According to DFT-HSE06, the lithium barium bismuth phosphide Li2Ba2BiP (space group P-6m2, no. 187) has a calculated band gap of 1.16 eV.
At the DFT-HSE06 level, TiV2Ru (space group F-43m) (at 6 GPa) shows a calculated band gap of 0.00 eV.
According to DFT-HSE06, silver indium sulfide (AgInS2) (space group R3m, no. 160) has a calculated band gap of 1.50 eV. Experimentally, AgInS2 (tetragonal chalcopyrite, I-42d) has a band gap of 1.87 eV.
At the DFT-HSE06 level, Ga4N2PAs (space group P3m1, no. 156) (P3m1 order with 20% unlike pairs) shows a calculated band gap of 0.00 eV.
At the DFT-r2SCAN level, intermetallic BaPt2ZnGa (space group I-4m2, no. 119) shows a calculated band gap of 0.00 eV.
According to GW (G0W0 from HSE06), bismuth trifluoride (BiF3) (space group Cmcm, no. 63) has a calculated band gap of 7.60 eV.
According to SCAN0, the cesium gallium hydride CsGaH4 (space group F-43m, no. 216) has a calculated band gap of 6.70 eV.
According to r2SCANh, the sodium aluminum titanium oxide NaAlTiO4 (space group Pmc21, no. 26) has a calculated band gap of 3.64 eV.
At the DFT-HSE06 level, the potassium sodium gallium fluoride K2NaGa3F12 (space group R-3m, no. 166) shows a calculated band gap of 7.80 eV.
According to DFT-HSE06, intermetallic CsPb (space group I41/acd, no. 142) has a calculated band gap of 0.76 eV.
At the DFT-HSE06 level, CdZn5S4Se2 (space group P3m1) (on the lattice of MgZn5S4Se2) shows a calculated band gap of 1.93 eV.
According to DFT-HSE06, C12H8N2O4Zn (space group Fdd2, no. 43) has a calculated band gap of 4.73 eV.
At the mBEEF level, the (0 1 0) surface plane of gallium tantalate (GaTaO4) (space group Pbcn, no. 60) (17.4 Å film) shows a calculated band gap of 3.41 eV. Measurements on bulk GaTaO4 (P2/c) find a band gap of 4.61 eV (powder, diffuse reflectance).
According to DFT-PBEsol, fluorite-type tin dioxide (space group Fm-3m, no. 225) (remark: doubtful: the gap is so narrow that the bands may be crossed or inverted) has a calculated band gap of 0.10 eV. Experiment gives SnO2 (rutile, P42/mnm) a band gap of 3.6 eV (single crystal).
According to DFT-HSE06, Mg2HfZrN4 (space group P2/m) has a calculated band gap of 2.12 eV.
According to r2SCAN+rVV10, Sb4Se3S3 (space group Pmc21, no. 26) has a calculated band gap of 1.15 eV. Experimentally, Sb4Se3S3 (alloy, Pnma) has a band gap of 1.33 eV (nanostructure, optical absorption).
According to DFT-HSE06, Mn2GeSe4 (space group I-42m, no. 121) has a calculated band gap of 2.02 eV.
At the DFT-r2SCAN level, intermetallic Sc5Co2AgIn2 (space group P4/mbm, no. 127) shows a calculated band gap of 0.00 eV.
According to DFT-HSE06, a random alloy of La3Ir0.375Ta0.625O7 (space group Cmcm) has a calculated band gap of 1.78 eV.
At the DFT-HSE06 level, intermetallic Nb7Co (space group Im-3m, no. 229) shows a calculated band gap of 0.00 eV.
At the DFT (LDA) level, otavite (cadmium carbonate) (space group R-3c, no. 167) (at 3 GPa) shows a calculated band gap of 3.13 eV.
According to GW (G0W0 from r2SCAN), the scandium indium sulfide ScInS3 (space group Cmc21, no. 36) has a calculated band gap of 3.17 eV.
According to DFT-HSE06, C12H10CdN6O3 (space group P-1, no. 2) has a calculated band gap of 4.03 eV.
According to LAK, the yttrium scandium gallium carbide YSc2GaC (space group P4/mmm, no. 123) has a calculated band gap of 0.00 eV.